Task: estimate the HSE06 result for potassium praseodymium dysprosium telluride (K3PrDy2Te6) (space group C2/m) (remark: 4f levels left out).
Answer: calculated least direct gap 2.53 eV, calculated band gap with spin-orbit coupling 1.59 eV and calculated least direct gap with spin-orbit coupling 2.40 eV

Q: What does HSE06 give for orthorhombic potassium trifluoromanganate (space group Pnma)?
A: The calculated least direct gap is 5.32 eV.

Q: What does HSE06 give for Eu2CrO3 (space group Immm)?
A: The calculated least direct gap is 0.75 eV.

Task: estimate the HSE06 result for Cs2U2S5 (space group Cmce).
Answer: calculated least direct gap 1.98 eV

Q: What does HSE06 give for potassium aluminum tin sulfide (KAlSnS4) (space group I-4)?
A: The calculated least direct gap is 4.07 eV, the calculated band gap with spin-orbit coupling is 4.02 eV and the calculated least direct gap with spin-orbit coupling is 4.06 eV.

Q: What does HSE06 give for AgScSe2O8 (space group C2/m)?
A: The calculated least direct gap is 4.21 eV and the calculated band gap with spin-orbit coupling is 3.92 eV.

Task: estimate the HSE06 result for lithium barium plutonium oxide (LiBa3Pu2O9) (space group Cm).
Answer: calculated least direct gap 2.76 eV

Task: estimate the r2SCAN+rVV10 result for ZnBe5As2Se3 (space group Imm2).
Answer: calculated least direct gap 1.54 eV

Task: estimate the HSE06 result for silver cobalt fluoride (AgCoF3) (space group C2/m).
Answer: calculated least direct gap 2.76 eV

Q: What does HSE06 give for Bi2MgO6 (space group P42/mnm)?
A: The calculated least direct gap is 1.21 eV, the density is 7.91 g/cm³ and the energy above competing phases is 54 meV/atom.
In the lab, it shows an optical gap of 1.8 eV (at an unstated temperature, on a degenerate n-type polycrystal).

Q: What does r2SCAN+U give for barium neptunium vanadium oxide (Ba3Np2VO9) (space group Cc)?
A: The calculated least direct gap is 1.07 eV and the calculated band gap with spin-orbit coupling is 1.02 eV.

Task: estimate the HSE06 result for potassium magnesium rhodium fluoride (KMgRhF6) (space group Imma).
Answer: calculated least direct gap 3.81 eV and calculated band gap with spin-orbit coupling 3.74 eV

Task: estimate the HSE06 result for lithium barium copper fluoride (LiBaCuF6) (space group P312).
Answer: calculated least direct gap 4.20 eV

Q: What does r2SCAN+rVV10 give for iron vanadium selenide (Fe4VSe5) (space group P21/m)?
A: The calculated least direct gap is 0.25 eV.

Q: What does HSE06 give for LaTiNbO6 (space group P-31c)?
A: The calculated least direct gap is 5.12 eV and the calculated band gap with spin-orbit coupling is 5.04 eV.

Task: estimate the r2SCAN+rVV10 result for LaBi2ScO6 (space group I4mm).
Answer: calculated least direct gap 2.96 eV

Task: estimate the HSE06 result for Sr3CePu2N6 (space group C2/m).
Answer: calculated least direct gap 1.35 eV

Task: estimate the r2SCAN result for lithium technetium hydride (Li4TcH5) (space group I4/m).
Answer: calculated least direct gap 1.49 eV

Q: What does HSE06 give for silver copper platinum oxide (AgCuPtO4) (space group C2/m)?
A: The calculated least direct gap is 0.82 eV.

Q: What does HSE06 give for cobalt indium tin oxide (Co2InSnO6) (space group R3)?
A: The calculated least direct gap is 3.45 eV and the calculated band gap with spin-orbit coupling is 3.21 eV.

Task: estimate the HSE06 result for Ba2SrH4(CN2) (space group P4/mbm).
Answer: calculated least direct gap 3.20 eV and calculated band gap with spin-orbit coupling 3.12 eV

Task: estimate the HSE06 result for LiPr2RhO6 (space group P21/c) (remark: 4f levels left out).
Answer: calculated least direct gap 1.40 eV

Q: What does r2SCAN give for LaMgNF2 (space group P4/mmm)?
A: The calculated least direct gap is 1.57 eV.

Q: What does r2SCAN give for RbInF4·2H2O (space group C2/c)?
A: The calculated least direct gap is 5.92 eV.